DFT results

Crystal & Space group & Case & expt. & Theory & Remark & Result \\
\hline
AgCrZrS4 & P2/m & - & - & r2SCAN shifted to the HSE06 gap & - & refractive index at 589 nm (at 19° from c) 3.55; refractive index at 589 nm (at 18° from a) 3.68; refractive index at 589 nm (along b) 3.85 \\
rhombohedral CuSb$_3$(PO$_4$)$_6$ & R3, #146 & at 300 K & - & DFT (r2SCAN) & - & lattice thermal conductivity (a) 1.9 W/(m K); lattice thermal conductivity (b) 1.9 W/(m K); lattice thermal conductivity (c) 1.7 W/(m K) \\
NiRhP & P4/nmm & - & - & r2SCAN + spin-orbit coupling & The undoped crystal's own electrons and holes change the coefficient by 10 μV/K or more up to 10²¹ per cm³ at 300 K, up to 10²¹ at 600 K and up to 10²¹ at 900 K, and the second set's often at heavier doping and lower temperature too. Those values, of which some even have their sign reversed, hang on the overlap, and on giving electrons and holes the same relaxation time. r2SCAN can close a real gap & undoped conductivity over relaxation time (300 K) 210 ×10¹⁸ per Ω m s; undoped conductivity over relaxation time (600 K) 210 ×10¹⁸ per Ω m s; undoped conductivity over relaxation time (900 K) 210 ×10¹⁸ per Ω m s \\
monoclinic Ca$_2$Si$_5$N$_8$ & Cc, #9 & conduction electrons & - & r2SCAN + spin-orbit coupling & - & highest power factor over relaxation time (300 K) 3.0 ×10¹⁰ W/(m K² s); highest power factor over relaxation time (600 K) 8.0 ×10¹⁰ W/(m K² s); highest power factor over relaxation time (900 K) 13 ×10¹⁰ W/(m K² s) \\
BaNi2AsP & I4mm & - & - & DFT (r2SCAN) & - & interband ε2 (0.5 eV) 44; interband ε2 (0.75 eV) 21; interband ε2 (1 eV) 11; interband ε2 (1.25 eV) 7.1; interband ε2 (1.5 eV) 8.1; interband ε2 (2 eV) 6.7 \\
orthorhombic Sr$_4$NF$_5$ & Immm, #71 & - & - & DFT (r2SCAN) & - & gap slope with pressure 39.6 meV/GPa; calculated gap slope with log volume -2.41 eV; calculated least direct gap slope with log volume -2.51 eV; hydrostatic bulk modulus 60.9 GPa \\
Ac3AuO6 & P2/m & - & - & DFT (r2SCAN) & - & bulk modulus 114 GPa \\
tetragonal LaAgGa$_3$ & I$\bar{4}$m2, #119 & - & - & DFT (r2SCAN) & - & shear modulus 45.3 GPa; Young's modulus 115 GPa; Poisson ratio 0.27; density 7.41 g/cm³; hydrostatic bulk modulus 81.4 GPa; universal anisotropy index 0.11 \\
MnCu6Al & P-6m2 & - & - & DFT (r2SCAN) & - & mean Bader basin volume (Mn) 11.1 Å³; mean Bader basin volume (Cu) 13.2 Å³; mean Bader basin volume (Al) 7.4 Å³ \\
triclinic C$_{16}$H$_{15}$N$_3$O$_3$S & P$\bar{1}$, #2 & - & - & r2SCAN+rVV10 & - & mean electron effective mass 2.60 m_e \\
InGaF4 & C2/c & neutral F vacancy, site 8f at 0.11 0.37 0.92, F-rich & - & DFT (r2SCAN) & - & formation energy 5.2 eV \\
amorphous SiMgON (38.6 at.% Si, 3.8 at.% Mg, 10.4 at.% O and 47.2 at.% N) & - & - & - & r2SCAN+rVV10 & a learned potential made the glass; this method failed its lab check; its conductivities tend to be low & Allen-Feldman thermal conductivity (100 K) 0.488 W/(m K); Allen-Feldman thermal conductivity (150 K) 0.788 W/(m K); Allen-Feldman thermal conductivity (200 K) 1.02 W/(m K); Allen-Feldman thermal conductivity (250 K) 1.19 W/(m K); Allen-Feldman thermal conductivity (400 K) 1.50 W/(m K); Allen-Feldman thermal conductivity (500 K) 1.60 W/(m K) \\
rhombohedral BaGeF$_6$ (barium fluorogermanate) & R$\bar{3}$m, #166 & V$_{\mathrm{F}}$ center & - & r2SCAN with HSE06 band edges & - & transition level above valence band (+1/0) 5.37 eV; transition level below conduction band (+1/0) 3.20 eV; transition level above valence band (0/-1) 5.69 eV; transition level below conduction band (0/-1) 2.88 eV \\
orthorhombic C$_6$H$_5$I$_2$N & P2$_1$2$_1$2$_1$, #19 & -1% biaxial strain in the (010) plane & - & rVV10 & doubtful & mean electron effective mass 2.24 m_e \\
tetragonal K$_2$ScSi$_4$O$_{10}$F & I4/m, #87 & - & - & DFT (r2SCAN) & - & field gradient Vzz (K) 0.77 ×10²¹ V/m²; field gradient's asymmetry (K) 0.24; quadrupole coupling size (K) 1.13 MHz; highest NQR line (K) 0.569 MHz; field gradient Vzz (Sc) 2.82 ×10²¹ V/m²; field gradient's asymmetry (Sc) 0.00 \\
orthorhombic GdMg$_2$Rh & Cmcm, #63 & - & - & DFT (r2SCAN) & the magnetic order is undecided & largest atomic moment 7.13 μB; magnetisation 0.00 T; size of the spin polarisation at Fermi level 0.00 %; lead of parallel spins over the best other order -3 meV per magnetic atom \\
rhombohedral NiFe$_3$Sn$_2$(PO$_4$)$_6$ & R3, #146 & - & - & r2SCAN+U shifted to the HSE06 gap & - & refractive index at long wavelengths 1.86; electronic permittivity 3.46; refractive index at 589 nm 1.84; birefringence at long wavelengths 0.207; birefringence at 589 nm 0.024; onset of direct absorption at 1 per μm 1.12 eV \\
triclinic C$_8$H$_{14}$F$_2$O$_5$ & P$\bar{1}$, #2 & - & - & r2SCAN+rVV10 & - & shear modulus 7.0 GPa; Young's modulus 18.3 GPa; Poisson ratio 0.30; density 1.58 g/cm³; hydrostatic bulk modulus 11.9 GPa; universal anisotropy index 3.1 \\
hexagonal PuSi$_2$ (plutonium disilicide) & P6/mmm, #191 & - & - & DFT (PBEsol) & - & plasma energy (carriers by spin, each) 1.3 eV; states at Fermi level (carriers by spin, each) 0.97 per eV per atom; electron phonon coupling lambda (carriers by spin, each) 0.12; transport electron phonon coupling (carriers by spin, each) 0.18 \\
trigonal Hf$_4$SnS$_7$Se$_3$ & P3m1, #156 & - & - & rev-vdW-DF2 & - & calculated smallest direct gap 1.145 eV \\
rhombohedral Hf$_2$AlN & R$\bar{3}$m, #166 & partner: Mg(0001) & - & DFT (r2SCAN) & - & work of adhesion to Mg(0001) by r2SCAN 2.79 J/m²; wetting ratio with Mg(0001) by r2SCAN 2.28 \\
trigonal AlGa$_2$As$_2$Sb & P3m1, #156 & - & - & DFT (r2SCAN) & - & volume 25 Å³/atom \\
tetragonal GaAl$_3$N$_4$ & P$\bar{4}$m2, #115 & - & Al0.75Ga0.25N (alloy, wurtzite, P63mc): band gap = 5.25 eV (film, 300 K, deep-UV photoluminescence) & TASK & - & calculated smallest direct gap 4.647 eV \\
L12 VPd$_3$ & - & (111) slab, 4.4 Å film & - & hybrid DFT (HSE06) & - & work function 4.8 eV \\
tetragonal Mn$_4$Rh$_5$Zn & P4/mmm, #123 & - & - & DFT (r2SCAN) & - & largest spin moment within a sphere 3.73 μB \\
rhombohedral Ra$_2$LaBiO$_6$ & R$\bar{3}$, #148 & - & - & DFT (r2SCAN) & - & volume 18 Å³/atom \\
tetragonal Sc$_2$Te & I4/mmm, #139 & Sc$_{\mathrm{Te}}^{×}$ center, 30-atom cell, Sc-rich & - & SOGGA & doubtful: it includes the strain energy of another functional's geometry & formation energy 1.5 eV \\
orthorhombic CaLa$_2$B$_2$N$_4$ & Immm, #71 & - & - & r2SCAN+rVV10 & - & volume 14 Å³/atom \\
monoclinic MoOCl$_2$ (molybdenum oxide dichloride) & C2/m, #12 & - & formation enthalpy = -126 kcal/mol (298 K) & r2SCAN+D4 & - & formation energy -1.6 eV/atom \\
tetragonal AgMg$_2$InS$_4$ & I$\bar{4}$2m, #121 & V$_{\mathrm{Ag}}$ center, in the growth that favours it most & - & r2SCAN with HSE06 band edges & further charges may be stable & formation energy with Fermi level in mid gap 0.75 eV \\
monoclinic CuNbTe$_2$ & P2$_1$/m, #11 & - & - & hybrid DFT (HSE06) & - & calculated band gap with spin-orbit coupling 0.00 eV \\
tetragonal Ta$_3$Ru$_5$B$_2$ & P4/mbm, #127 & conduction electrons & - & r2SCAN + spin-orbit coupling & The undoped crystal's own electrons and holes change the coefficient by 10 μV/K or more up to 10²¹ per cm³ at 300 K, up to 10²¹ at 600 K and up to 10²¹ at 900 K, and the second set's often at heavier doping and lower temperature too. Those values hang on the overlap, and on giving electrons and holes the same relaxation time. r2SCAN can close a real gap. HSE06 gives these bands no gap & Seebeck coefficient at 600 K (doping 1e+18 per cm³) -5 μV/K; Seebeck coefficient at 600 K (doping 1e+19 per cm³) -5 μV/K; Seebeck coefficient at 600 K (doping 1e+20 per cm³) -5 μV/K; Seebeck coefficient at 600 K (doping 1e+21 per cm³) -6 μV/K \\